Simulation summary

r2SCAN+rVV10 gives cesium rubidium magnesium iodide (CsRb₃MgI₆) (R3̄c) an elastic shear modulus of 6 GPa and a Young's modulus of 16 GPa. r²SCAN predicts that yttrium palladium fluoride (YPdF₅) (P1̄) has an elastic shear modulus of 17.9 GPa, a Young's modulus of 43.7 GPa, a Poisson coefficient of 0.22, a theoretical density of 4.19 g/cm³, a bulk modulus (K) of 18.8 GPa and a universal anisotropic index of 9.1. r²SCAN gives C15 TaV2 (Fd-3m) an elastic shear modulus of 31 GPa and a Young's modulus of 89 GPa. In the lab, it shows a shear modulus of 47.8 GPa (10 K, resonant ultrasound spectroscopy). In the lab, TaV2 (alloy, Im-3m) shows a Young's modulus of 143.8 GPa (295 K, resonant ultrasound spectroscopy). r²SCAN predicts that Ca₅As₄P₄ (C2/m) has an elastic shear modulus of 37.5 GPa, a Young's modulus of 90.4 GPa, a Poisson coefficient of 0.21, a theoretical density of 3.34 g/cm³, a bulk modulus (K) of 51.2 GPa and a universal anisotropic index of 0.28. r²SCAN predicts that Cu₃SnSeS₃ (Cm) has an elastic shear modulus of 27.7 GPa, a Young's modulus of 74.3 GPa, a Poisson coefficient of 0.34, a theoretical density of 5.04 g/cm³, a bulk modulus (K) of 77.3 GPa and a universal anisotropic index of 0.99. r²SCAN predicts that Zr₄AuZn intermetallic (P4/mmm) has an elastic shear modulus of 45.3 GPa, a Young's modulus of 120 GPa, a Poisson coefficient of 0.32, a theoretical density of 8.38 g/cm³, a bulk modulus (K) of 113 GPa and a universal anisotropic index of 1.3. r²SCAN predicts that NH4GdP4O12 (C2/c) has an elastic shear modulus of 33.0 GPa, a Young's modulus of 76.7 GPa, a Poisson coefficient of 0.16, a theoretical density of 3.38 g/cm³, a bulk modulus (K) of 37.0 GPa and a universal anisotropic index of 0.36. r²SCAN gives NpFe2Si2 (I4/mmm) an elastic shear modulus of 65.3 GPa, a Young's modulus of 163 GPa, a Poisson coefficient of 0.25, a theoretical density of 8.56 g/cm³, a bulk modulus (K) of 107 GPa and a universal anisotropic index of 0.29. r²SCAN gives rubidium titanium oxide (Rb₂TiO₃) (Cmce) an elastic shear modulus of 16.7 GPa, a Young's modulus of 43.1 GPa, a Poisson coefficient of 0.29, a theoretical density of 3.71 g/cm³, a bulk modulus (K) of 34.4 GPa and a universal anisotropic index of 0.91. r2SCAN+rVV10 gives C₅H₄N₂O₇U (P2₁/c) an elastic shear modulus of 14.5 GPa, a Young's modulus of 38.0 GPa, a Poisson coefficient of 0.31, a theoretical density of 3.67 g/cm³, a bulk modulus (K) of 25.7 GPa and a universal anisotropic index of 6.6. r²SCAN gives tantalum ruthenium silicide (TaRu₁₆Si₁₅) (Pmmm) an elastic shear modulus of 127 GPa and a Young's modulus of 332 GPa. r²SCAN gives zirconium nickel germanide (Zr₃Ni₂Ge₃) (Cmcm) an elastic shear modulus of 86 GPa and a Young's modulus of 219 GPa. r²SCAN predicts that VNi3Ir (Cm) has an elastic shear modulus of 107 GPa, a Young's modulus of 280 GPa, a Poisson coefficient of 0.31, a theoretical density of 11.9 g/cm³, a bulk modulus (K) of 247 GPa and a universal anisotropic index of 0.95. r2SCAN+rVV10 gives hexagonal MoTe₂ an elastic shear modulus of 30 GPa and a Young's modulus of 71 GPa. r2SCAN+rVV10 gives (AsCl₄)(AsF₆) (P4/n) an elastic shear modulus of 8.1 GPa, a Young's modulus of 20.8 GPa, a Poisson coefficient of 0.29, a theoretical density of 3.02 g/cm³, a bulk modulus (K) of 16.3 GPa and a universal anisotropic index of 0.55. r²SCAN predicts that Sc₁₁Ga₁₀ intermetallic (I4/mmm) has an elastic shear modulus of 38 GPa and a Young's modulus of 99 GPa. r²SCAN gives Ti₄ZnC₂Bi (P6̄m2) an elastic shear modulus of 75.1 GPa, a Young's modulus of 188 GPa, a Poisson coefficient of 0.25, a theoretical density of 6.87 g/cm³, a bulk modulus (K) of 124 GPa and a universal anisotropic index of 0.19. r2SCAN+rVV10 predicts that Ag2SO3 (P21/c) has an elastic shear modulus of 13 GPa and a Young's modulus of 37 GPa. r²SCAN predicts that hafnium molybdenum carbide (HfMoC₂) (R3m) has an elastic shear modulus of 201 GPa and a Young's modulus of 490 GPa. r²SCAN predicts that RbZr₁₀O₄N₈ (P2₁/m) has an elastic shear modulus of 50 GPa and a Young's modulus of 133 GPa. r²SCAN gives Pt3Al (Pm-3m) an elastic shear modulus of 101 GPa, a Young's modulus of 266 GPa, a Poisson coefficient of 0.32, a theoretical density of 17.3 g/cm³, a bulk modulus (K) of 248 GPa and a universal anisotropic index of 0.26. In experiments on Pt3Al (phase not stated), the density is 17.453 g/cm³ (X-ray). r²SCAN gives Zr₃Rh₂IrAl₃ intermetallic (P6̄2m) an elastic shear modulus of 41.1 GPa, a Young's modulus of 114 GPa, a Poisson coefficient of 0.38, a theoretical density of 8.05 g/cm³, a bulk modulus (K) of 164 GPa and a universal anisotropic index of 3.9. r2SCAN+rVV10 gives C₂₄H₂₆Co (P1̄) an elastic shear modulus of 4.9 GPa, a Young's modulus of 12.7 GPa, a Poisson coefficient of 0.29, a theoretical density of 1.35 g/cm³, a bulk modulus (K) of 9.4 GPa and a universal anisotropic index of 1.9. r²SCAN gives zirconium tantalum silicide (ZrTa₁₁Si₂₄) (C2) an elastic shear modulus of 150 GPa and a Young's modulus of 357 GPa. r²SCAN gives SrPdSbO₆ (P312) an elastic shear modulus of 36.8 GPa, a Young's modulus of 98.3 GPa, a Poisson coefficient of 0.34, a theoretical density of 5.33 g/cm³, a bulk modulus (K) of 92.0 GPa and a universal anisotropic index of 1.4. r²SCAN predicts that Sr₄CaB₃N₆ (Im3̄m) has an elastic shear modulus of 40.1 GPa, a Young's modulus of 104 GPa, a Poisson coefficient of 0.30, a theoretical density of 3.84 g/cm³, a bulk modulus (K) of 84.9 GPa and a universal anisotropic index of 0.07. r2SCAN+rVV10 predicts that Li₂HgSiSe₄ (I4̄2m) has an elastic shear modulus of 16 GPa and a Young's modulus of 43 GPa. r2SCAN+rVV10 predicts that Th₂In intermetallic (I4/mcm) has an elastic shear modulus of 30 GPa and a Young's modulus of 78 GPa. r²SCAN gives Cu3Au-type PaIr₃ an elastic shear modulus of 138 GPa, a Young's modulus of 356 GPa, a Poisson coefficient of 0.28, a theoretical density of 20 g/cm³, a bulk modulus (K) of 275 GPa and a universal anisotropic index of 0.03. r²SCAN gives YMg8Pd4 (I4/mmm) an elastic shear modulus of 32.0 GPa, a Young's modulus of 83.9 GPa, a Poisson coefficient of 0.31, a theoretical density of 4.79 g/cm³, a bulk modulus (K) of 74.2 GPa and a universal anisotropic index of 1.2. r²SCAN predicts that Li4Ca(BO3)2 (Pnnm) has an elastic shear modulus of 38 GPa and a Young's modulus of 101 GPa. r²SCAN gives BaSr2Ag2 (P4/mbm) an elastic shear modulus of 11.1 GPa, a Young's modulus of 28.7 GPa, a Poisson coefficient of 0.29, a theoretical density of 4.86 g/cm³, a bulk modulus (K) of 22.7 GPa and a universal anisotropic index of 0.12.